Simulation summary

CdLiRbS2 (I-4m2); M06-SX; calculated smallest direct gap 3.165 eV
AlB3N4(11-20) slab (R3m), 4.0 Å film; HSE06; calculated smallest direct gap 2.165 eV
BSe, sheet, two layers, turned 180°, Se over Se; HISS; calculated smallest direct gap 4.540 eV
As2Te5 (Fdd2); HSE06; calculated smallest direct gap 1.302 eV; hole eff. mass (directional harmonic avg.) 0.338 m_0
ordered In0.4Ga0.6N (Imm2); HSE06; calculated smallest direct gap 1.569 eV; vs experiment: In0.4Ga0.6N (alloy, P63mc): band gap 2.05 eV (film, optical transmission)
C3H5N9 (P-1), at 1.5 GPa; HSE06+D3; calculated smallest direct gap 4.617 eV
chalcopyrite Ga0.5Al0.5As(1 1 0) slab, 14.0 Å film; PBEsol; calculated smallest direct gap 1.271 eV
ZnSe (P63mc), -2.4% uniaxial strain along [11-20]; HSE06; calculated smallest direct gap 2.429 eV; vs experiment: unstrained ZnSe (F-43m): band gap 2.71 eV (direct)
KO2Rh (P-3m1); HSE06; calculated smallest direct gap 3.602 eV
MgSe2Sn (R-3m); PBEsol; calculated smallest direct gap 0.369 eV
CaMgMo2N6 (P1), -2% biaxial strain in the (010) plane; r²SCAN; calculated smallest direct gap 0.412 eV
AlNaS2 (R-3m), on the lattice of AgAlS2; DD-r2SCANH+SOC; calculated smallest direct gap 3.365 eV
lithium hydroselenide (Cc), +1.6% uniaxial strain along [001]; HSE06; calculated smallest direct gap 3.875 eV; E(ε) − E(0) 0.379 meV/atom; applied uniaxial stress (σ > 0 for tension) 0.412 GPa
C20H14N4 (P-1), at 3 GPa; CAM-B3LYP; calculated smallest direct gap 5.332 eV
CsSbZn (P-6m2); GW (G0W0@HSE06); calculated smallest direct gap 1.406 eV
LaN2OTa (Fmmm), +1.5% biaxial strain in the (100) plane, other dimensions held; B3PW91; calculated smallest direct gap 1.994 eV; vs experiment: unstrained LaN2OTa (alloy, Imma): band gap 2.0 eV (optical measurement)
BaGa2O4 (Pnma); evGW0@r2SCAN; calculated smallest direct gap 4.130 eV
Pb3SnSe4 (P4/mmm); HISS; calculated smallest direct gap 0.324 eV
N2SrTi (P4/nmm); HSE06; calculated smallest direct gap 1.919 eV; vs experiment: band gap 1.63 eV (polycrystal, optical absorption edge)
BiLuRb2S4 (P2/m), at 4 GPa; DSH; calculated smallest direct gap 3.552 eV
XeBr2 (I4/mmm); r2SCANh; calculated smallest direct gap 3.280 eV
Al4As3In2P3 (P3m1), -2% biaxial strain in the (0001) plane; r2SCAN+D4; calculated smallest direct gap 1.328 eV
C10H12N2 (Cc); GW (G0W0@r2SCAN); calculated smallest direct gap 5.130 eV
AuBi3Cu2Sr6 (Immm); BEEF-vdW; calculated smallest direct gap 0.272 eV
BiLa3S3 (C2/m); HSE06; calculated smallest direct gap 1.526 eV
Cl4SSc4Se3 (Fmm2), +1% biaxial strain in the (001) plane; LDA; calculated smallest direct gap 1.457 eV
GeSi4Sn(1 0 0) slab (I-4m2), 8.0 Å film, hydrogen-capped; HSE06; calculated smallest direct gap 1.473 eV; E_surf with the bulk solid and H2 molecules as reference states 0.150 J/m2
B2Al4Sb5As (P3m1); B3PW91; calculated smallest direct gap 0.913 eV
C3I3N3 (R-3c), at 1.5 GPa; HSE06+D3; calculated smallest direct gap 3.547 eV
Pb4Se2SnTe3 (R3m); LDA; calculated smallest direct gap 0.276 eV
MgGa2HfN4 (P2/m); LAK; calculated smallest direct gap 2.341 eV
La6MoO12 (R-3), +1.5% biaxial strain in the (10-10) plane, other dimensions held; HSE06; calculated smallest direct gap 3.787 eV